Simulation summary

We ran PBE+D3 on defect chalcopyrite CdGa2S4 (space group I-4) and found that its computed band gap is 2.23 eV. In the lab, it shows a band gap of 3.44 eV (defect chalcopyrite, 298 K). When MgAcGeBr (space group R-3m) (at 1.5 GPa) is calculated with mBEEF, the computed band gap is 1.21 eV. We ran GW (G0W0@HSE06) on fluorite cadmium fluoride (under uniaxial strain of -1.5% in the [111] direction) and found that its computed band gap is 6.47 eV. In experiments on unstrained CdF2 (Fm-3m), the band gap is 8.0 eV (approximate). When BaSn2O3 (space group C2/c) is calculated with r2SCAN meta-GGA, the computed band gap is 1.37 eV. When BeAg2TiSe4 (space group I-4) is calculated with HSE06 hybrid DFT, the computed band gap is 1.99 eV. When Ba4TiP4 (space group P-43n) is calculated with r2SCAN+rVV10, the computed band gap is 1.28 eV. When CaGd2O4 (space group Cmcm) is calculated with HSE06 hybrid DFT, the computed band gap is 4.48 eV. When Rb2AgTaS4 (space group Fddd) is calculated with HSE06 hybrid DFT, the computed band gap is 3.50 eV. When Cs2CdBiH (space group P21/m) is calculated with r2SCAN+rVV10, the computed band gap is 1.31 eV. We ran DFT-LDA on BiSbAs2 (space group R3m) (under uniaxial strain of -1% in the [1-100] direction) and found that its computed band gap is 0.00 eV. We ran HSE06 hybrid DFT on Li2CaZrSe4 (space group P2/m) and found that its computed band gap is 1.33 eV. When Ba3GdRe2O9 (space group P63/mmc) is calculated with HSE06 hybrid DFT, the computed band gap is 0.56 eV. When molybdenum trioxide (MoO3) (space group Pbcm) is calculated with DFT-LDA, the computed band gap is 1.36 eV. As measured, MoO3 (Pnma) has a band gap of 2.9 eV (direct). We ran optB88-vdW on AgAl2S4 (space group P-42m) (biaxially strained by +1.5% in the (001) plane, cell otherwise fixed) and found that its computed band gap is 0.00 eV. We ran HSE06 hybrid DFT on Cu2HgGeSe2S2 (space group C2) and found that its computed band gap is 0.76 eV. We ran G0W0@HSE06 on cubic boron arsenide (structure relaxed at the r²SCAN level) and found that its computed band gap is 2.20 eV. Experimentally, it has a band gap of 1.82 eV (cubic (zinc blende), single crystal, 300 K, UV-visible absorption).